Calculated properties

Task: estimate the r2SCAN, harmonic, at constant volume result for MnGa3 in P42/mnm.
Answer: harmonic heat capacity at 298 K by r2SCAN 93.6 J/(mol K)

Task: estimate the PBEsol+DMFT result for Os3Pd4 in C2/m.
Answer: electronic heat capacity coefficient γ 16.814 mJ/(mol K²)

Task: estimate the r2SCAN result for Ba3Al2Ge3 in Cmcm, orthorhombic.
Answer: energy above hull 22 meV/atom, cohesive energy 3.70 eV/atom, states at Fermi level 0.18 per eV per atom, unenhanced Sommerfeld coefficient 3.36 mJ/(mol K²) and density 4.89 g/cm³

Q: What does r2SCAN+rVV10 give for HgGa4Sb4Te in R3m, rhombohedral?
A: The vibrational entropy (50 K) is 81 J/(mol K), the vibrational entropy (100 K) is 179 J/(mol K), the vibrational entropy (200 K) is 322 J/(mol K), the vibrational entropy (298 K) is 415 J/(mol K), the vibrational entropy (600 K) is 586 J/(mol K) and the vibrational entropy (1000 K) is 712 J/(mol K).

Task: estimate the r2SCAN result for CaAu2Si in Cmcm, orthorhombic.
Answer: energy above hull 52 meV/atom, cohesive energy 3.98 eV/atom, states at Fermi level 0.28 per eV per atom, unenhanced Sommerfeld coefficient 2.60 mJ/(mol K²), density 9.93 g/cm³ and formation energy with spin-orbit coupling -0.597 eV/atom

Q: What does r2SCAN give for Ca3Pd2Ag3 in P-62m, hexagonal?
A: The energy above hull is 26 meV/atom, the cohesive energy is 3.34 eV/atom, the states at Fermi level is 0.37 per eV per atom, the unenhanced Sommerfeld coefficient is 6.96 mJ/(mol K²) and the density is 6.11 g/cm³.

Q: What does r2SCAN give for Y2TaPt9 in P4/mmm?
A: The energy above hull is 0.0 meV/atom, the cohesive energy is 6.59 eV/atom, the states at Fermi level is 0.30 per eV per atom, the unenhanced Sommerfeld coefficient is 8.5 mJ/(mol K²), the density is 17.57 g/cm³ and the formation energy with spin-orbit coupling is -0.945 eV/atom.

Q: What does r2SCAN give for Cs2AgF4 in Cmce?
A: The vibrational entropy (50 K) is 46.9 J/(mol K), the vibrational entropy (100 K) is 113.4 J/(mol K), the vibrational entropy (200 K) is 208.6 J/(mol K), the vibrational entropy (298 K) is 271.6 J/(mol K), the vibrational entropy (600 K) is 389.2 J/(mol K) and the vibrational entropy (1000 K) is 477.4 J/(mol K).

Task: estimate the r2SCAN+U result for K3Cu2FeCl9 in P-3m1, trigonal.
Answer: energy above hull 35 meV/atom, states at Fermi level 0.13 per eV per atom, unenhanced Sommerfeld coefficient 4.8 mJ/(mol K²) and density 2.97 g/cm³

Q: What does r2SCAN+U+rVV10 give for FeOCl in Pmmn, orthorhombic?
A: The vibrational entropy (50 K) is 5.7 J/(mol K), the vibrational entropy (100 K) is 19.2 J/(mol K), the vibrational entropy (200 K) is 48.0 J/(mol K), the vibrational entropy (298 K) is 71.1 J/(mol K), the vibrational entropy (600 K) is 118.5 J/(mol K) and the vibrational entropy (1000 K) is 155.4 J/(mol K).
In the lab, it shows a standard entropy of 82.56 J/(mol K) (powder, 298.15 K, adiabatic calorimetry).

Task: estimate the r2SCAN result for Ni5CuZn6 in Cmmm, orthorhombic.
Answer: energy above hull 16 meV/atom, cohesive energy 3.21 eV/atom, states at Fermi level 0.47 per eV per atom, unenhanced Sommerfeld coefficient 13.3 mJ/(mol K²) and density 8.86 g/cm³

Q: What does r2SCAN give for CuGe2As3 in Imm2?
A: The energy above hull is 6 meV/atom, the cohesive energy is 3.44 eV/atom, the states at Fermi level is 0.08 per eV per atom, the unenhanced Sommerfeld coefficient is 1.20 mJ/(mol K²) and the density is 5.45 g/cm³.

Task: estimate the r2SCAN+rVV10 result for 2H-MoSeS in P63mc.
Answer: isochoric heat capacity (50 K) 10.5 J/(mol K), isochoric heat capacity (100 K) 31.5 J/(mol K), isochoric heat capacity (200 K) 56.7 J/(mol K), isochoric heat capacity (298 K) 65.4 J/(mol K), isochoric heat capacity (600 K) 72.3 J/(mol K) and isochoric heat capacity (1000 K) 73.8 J/(mol K)

Q: What does r2SCAN give for SrScGa in P4/nmm, tetragonal?
A: The energy above hull is 84 meV/atom, the cohesive energy is 3.28 eV/atom, the states at Fermi level is 0.45 per eV per atom, the unenhanced Sommerfeld coefficient is 3.18 mJ/(mol K²) and the density is 3.99 g/cm³.

Task: estimate the harmonic phonons in HSE06 (as a correction to r2SCAN's) result for rhombohedral KNbO3 in R3m, rhombohedral (element: O).
Answer: ratio of the lowest phonon gap's upper edge to its lower (1 if there is no gap) by HSE06 1.09, zero-point energy by HSE06 62.4 meV per atom, vibrational entropy at 298 K by HSE06 101.0 J/(mol K), harmonic heat capacity at 298 K by HSE06 98.5 J/(mol K), mean frequency of O's phonons by HSE06 417 cm⁻¹ and mean force constant of O by HSE06 204 N/m

Task: estimate the PBEsol result for SnSi3O8 in P2/m.
Answer: lowest optical phonon at the zone centre (negative if imaginary) 172.8 cm⁻¹, mean linear thermal expansion coefficient at 300 K 4.265 10⁻⁶/K, mean Grüneisen parameter at 300 K 1.138, heat capacity at constant pressure at 300 K 188.9 J/(mol K) and entropy at 298.15 K 138.1 J/(mol K)